DFT results

## Ti2N (space group P-3m1), +2.4% shear strain between [11-20] and [1-100]
r2SCAN+rVV10 results
mean density of states in a window of roughly ±0.2 eV centred on EF: 0.935 states/eV per atom
mean carrier speed at the Fermi energy: 2.366 10⁵ m/s
strain energy: 3.487 meV atom⁻¹
shear stress: 3.851 GPa

## Hf8Pt (space group I4/mmm)
SCAN+rVV10 results
mean density of states in a window of roughly ±0.2 eV centred on EF: 1.319 states/eV per atom

## VNb2Rh3 (space group P4/mmm, no. 123), using the TaNb2Rh3 cell parameters
LDA results
mean density of states in a window of roughly ±0.2 eV centred on EF: 1.008 states/eV per atom

## LiMgPtAs (space group F-43m, no. 216)
rMS-RPBEl results
mean density of states in a window of roughly ±0.2 eV centred on EF: 0.147 states/eV per atom

## WTaNbMo3 (space group Cmm2, no. 35)
vdW-DF3-opt2 results
mean density of states in a window of roughly ±0.2 eV centred on EF: 0.536 states/eV per atom

## cobalt monophosphide (space group I41md, no. 109)
LDA (VWN) results
mean density of states in a window of roughly ±0.2 eV centred on EF: 0.838 states/eV per atom
mean carrier speed at the Fermi energy: 2.799 10⁵ m/s

## ScFeO3 (space group R-3c, no. 167)
PBEsol+SOC results
mean density of states in a window of roughly ±0.2 eV centred on EF: 0.534 states/eV per atom
max. atomic spin moment ms: 0.874 μ_B
largest single-atom μ_orb (magnitude): 0.036 μ_B
experimental value: ScFeO3 (R3c): ordered moment 3.71 μB (for Fe, 5 K, neutron powder diffraction)

## Ta5Ti3 (space group Im-3m)
PBEsol results
mean density of states in a window of roughly ±0.2 eV centred on EF: 1.739 states/eV per atom
Hill-averaged shear modulus GH: 42.19 GPa
Young's modulus E in the Hill approximation: 116.9 GPa
stiffness matrix element C11: 213.3 GPa
stiffness matrix element C12: 147.9 GPa
stiffness matrix element C44: 50.03 GPa

## La2AgSi3 (space group P-6m2)
MS1 results
mean density of states in a window of roughly ±0.2 eV centred on EF: 0.511 states/eV per atom

## TaZrMo2P4 (space group Pmm2, no. 25)
PBEsol results
mean density of states in a window of roughly ±0.2 eV centred on EF: 0.355 states/eV per atom
Hill-averaged shear modulus GH: 124.6 GPa
Young's modulus E in the Hill approximation: 309.6 GPa
ν_VRH: 0.243
longitudinal wave velocity of the polycrystalline aggregate: 6.791 km/s
isotropic aggregate VS: 3.959 km/s

## Fe5As (space group Cmmm, no. 65)
LDA results
mean density of states in a window of roughly ±0.2 eV centred on EF: 0.888 states/eV per atom
degree of spin polarisation around EF: 10.74 %
max. atomic spin moment ms: 2.309 μ_B

## (100)-oriented PtPd3Ag2 surface (space group P21/m, no. 11), film thickness 7.9 Å
HSE06 results
mean density of states in a window of roughly ±0.2 eV centred on EF: 0.499 states/eV per atom

## MgZr3 (space group Pmm2)
MS1 results
remark: doubtful: the average over energy may be far from the value at the Fermi level itself, and can even change the other way
mean density of states in a window of roughly ±0.2 eV centred on EF: 1.103 states/eV per atom

## Pt3Cu (space group P4/mmm, no. 123), using the Au3Cu cell parameters
MGGAC results
mean density of states in a window of roughly ±0.2 eV centred on EF: 1.488 states/eV per atom
mean carrier speed at the Fermi energy: 2.927 10⁵ m/s

## (001)-oriented YGeBi surface (space group Cmcm, no. 63), film thickness 8.3 Å
vdW-DF-cx results
mean density of states in a window of roughly ±0.2 eV centred on EF: 0.480 states/eV per atom

## TaCrC (space group P3m1, no. 156)
HSE06 results
mean density of states in a window of roughly ±0.2 eV centred on EF: 0.292 states/eV per atom
mean carrier speed at the Fermi energy: 5.484 10⁵ m/s

## Cu3Au-type TiIr3, -2% biaxial strain parallel to (111)
r2SCAN results
mean density of states in a window of roughly ±0.2 eV centred on EF: 0.618 states/eV per atom
mean carrier speed at the Fermi energy: 5.138 10⁵ m/s
strain energy: 28.27 meV atom⁻¹
direction-averaged in-plane stress σip (positive for tension): -16.66 GPa

## stannic selenide (space group P63/mmc, no. 194)
HISS+SOC results
mean density of states in a window of roughly ±0.2 eV centred on EF: 0.256 states/eV per atom

## MnNi6Zn (space group P-6m2), -3.6% uniaxial strain along [1-100], other dimensions held
r2SCAN results
mean density of states in a window of roughly ±0.2 eV centred on EF: 0.653 states/eV per atom
degree of spin polarisation around EF: -47.37 %
max. atomic spin moment ms: 3.566 μ_B
uniaxial stress σ (positive in tension): -11.77 GPa

## (010)-oriented W2MoVO8 surface (space group Cmm2, no. 35), film thickness 10.2 Å
PBEsol results
mean density of states in a window of roughly ±0.2 eV centred on EF: 0.404 states/eV per atom
degree of spin polarisation around EF: 6.80 %
max. atomic spin moment ms: 0.649 μ_B

## Ag3Cu4 (space group Cm, no. 8)
r2SCAN+D3(BJ)-ATM+SOC results
mean density of states in a window of roughly ±0.2 eV centred on EF: 0.252 states/eV per atom

## L12 MnNi3, +0.8% biaxial strain parallel to (001)
HSE06 results
mean density of states in a window of roughly ±0.2 eV centred on EF: 0.314 states/eV per atom
degree of spin polarisation around EF: -23.06 %
max. atomic spin moment ms: 3.953 μ_B
strain energy: 0.610 meV atom⁻¹
direction-averaged in-plane stress σip (positive for tension): 1.023 GPa
experimental value: unstrained MnNi3 (Pm-3m): ordered moment 3.18 μB (powder, for Mn, ordered, W = 0.905, neutron diffraction)

## L12 VRh3, +0.8% biaxial strain parallel to (001)
PBEsol+SOC results
remark: doubtful: the average over energy may be far from the value at the Fermi level itself, and can even change the other way
mean density of states in a window of roughly ±0.2 eV centred on EF: 0.624 states/eV per atom

## SrLaCo (space group Cmcm, no. 63)
PBEsol results
remark: doubtful: the average over energy may be far from the value at the Fermi level itself, and can even change the other way
mean density of states in a window of roughly ±0.2 eV centred on EF: 0.972 states/eV per atom